Simulation summary

[r²SCAN+SOC] RbNdO2 [R-3m], CB electrons: thermopower at 600 K for a doping level of 1e+18 cm⁻³ = -624 uV/K, thermopower at 600 K for a doping level of 1e+19 cm⁻³ = -426 uV/K, thermopower at 600 K for a doping level of 1e+20 cm⁻³ = -234 uV/K, thermopower at 600 K for a doping level of 1e+21 cm⁻³ = -81 uV/K
[r2SCAN] Zn5In2S8 [I-4m2]: calculated Eg (direct) = 2.035 eV [observed: Zn5In2S8 (P3m1): band gap 2.88 eV (powder, diffuse reflectance)]
[HSE06] Nb2ZnC [P6_3/mmc]: wavenumber of the lowest-lying optical phonon at the Brillouin zone centre (negative if imaginary) = 69.63 cm⁻¹
[r2SCAN] Zr2Ta3Fe [P6_3/mmc]: reflectivity (450 nm) = 52 %, reflectivity (550 nm) = 59 %, reflectivity (633 nm) = 61 %, reflectivity (650 nm) = 62 %
[r2SCAN] CeFeSi2 [P-1]: elastic stiffness C24 = 4.7 GPa, elastic stiffness C25 = 0.6 GPa, elastic stiffness C26 = 1.0 GPa, elastic stiffness C34 = 21.6 GPa, elastic stiffness C35 = -0.9 GPa, elastic stiffness C36 = 0.6 GPa
[r²SCAN+rVV10] Ag2GaSbTe4 [Fmm2]: ΔHf = -0.1 eV atom⁻¹
[r²SCAN+rVV10] C12H21NO3S [P2_1]: effective mass of electrons at an angle of 11° to [101] = 6.2 m_e, electron effective mass along the b axis = 6.9 m_e, effective mass of electrons at an angle of 27° to [10−1] = 19 m_e
[HSE06+D3] SiP [R-3m], 2D form, 1-layer slab: energy of cleavage = 0.2 J m⁻²
[r²SCAN+rVV10 with HSE06 band edges] Ga4SnSb2Se [I-42m], O incorporated on the Sb sublattice, at the allowed chemical potentials that minimize its formation energy: E_f(q = +1, EF = E_VBM) = 1.95 eV, E_f(q = -1, EF = E_VBM) = 2.25 eV
[r2SCAN] AgAu7Ga3 [C2/m]: Vzz(Ag) = 6.53 ×10²¹ V/m², EFG asymmetry parameter η at the Ag site = 0.94
[r²SCAN+rVV10] Zn3MnS4 [I-42m]: maximum local magnetic moment = 4.17 μB, magnetic polarization J = 0.00 T, E(lowest non-FM order) − E(FM) = -7 meV per magnetic atom
[r2SCAN] ZnSc2SnN4 [Pm]: density ρ = 4.886 g/cc, average nearest-neighbor distance = 2.056 angstrom, cell length a = 5.344 angstrom, length of lattice vector b = 3.475 angstrom, cell parameter along the c axis = 6.040 angstrom, β angle of the conventional unit cell = 90.07 degrees
[PBEsol] MgInSc2Ni [Cmcm]: ΔHf = -0.4 eV atom⁻¹
[r²SCAN+D3(BJ)-ATM] white tin (Sn), (100)-plane biaxial strain: -1.2%: DOS within ~0.2 eV of EF = 0.426 states/eV per atom, mean Fermi velocity ⟨vF⟩ = 13.60 10⁵ m/s, polarization-averaged intraband plasma energy = 9.228 eV, ρ × λ (directional average) = 8.562 10⁻¹⁶ Ω m², ΔE vs. the undeformed cell = 1.220 meV/atom, average in-plane stress (σxx + σyy)/2 (tensile > 0) = -1.022 GPa
[r2SCAN] PtInGa [P-62m]: real part of the dielectric function at 633 nm = -16, imaginary part of the dielectric function at 633 nm = 16
[DD-RSH-CAM] Sr7GeN6 [Pbcn], Sb incorporated on the Ge sublattice: (1+/0) level relative to the valence band maximum = 2.50 eV, donor ionization energy (1+/0) = 0.01 eV
[r2SCAN] Li2PuO4 [Pnma]: effective electron mass in the c direction = 3.0 m_e, electron effective mass along the b axis = 5.5 m_e, conduction-band effective mass along a = 12 m_e
[r2SCAN] Cu2MgSiSe4 [Pmn21]: highest polar longitudinal optical phonon frequency = 433 cm⁻¹
[r2SCAN] Y2CuZn7 [P-4m2]: ΔHf = -0.3 eV atom⁻¹
[HSE06] α-quartz GeO2 [P3_121], complex of Si incorporated on the Ge sublattice and an O-site vacancy (remark: Si_Ge–v_O(+2) may not be converged): binding energy for Si_Ge× + V_O•• -> (Si_Ge–V_O)•• (isolated defects minus complex) = -0.10 eV
[r2SCAN] La4PtS7 [C2/m]: lightness in the CIE L*a*b* color space = 54, a* = 0.00, CIELAB yellow-blue coordinate b* = -7, C*ab = 7
[rVV10] Hf2ZrS4Te2 [P3m1], at 1 GPa: wavenumber of the lowest-lying optical phonon at the Brillouin zone centre (negative if imaginary) = 21.30 cm⁻¹
[PBEsol+SOC] Ba2Nb2Se2OF2 [I4/mmm] (remark: doubtful): DOS within ~0.2 eV of EF = 0.489 states/eV per atom
[r2SCAN] Hf2Ru3Sb2 [R3m], at a temperature of 300 K: κL ∥ a (within one 100 nm grain) = 6.7 W/mK, lattice thermal conductivity κL of an individual 100 nm crystallite along the b axis = 6.7 W/mK, lattice thermal conductivity along the c axis within a single 100 nm grain = 5.8 W/mK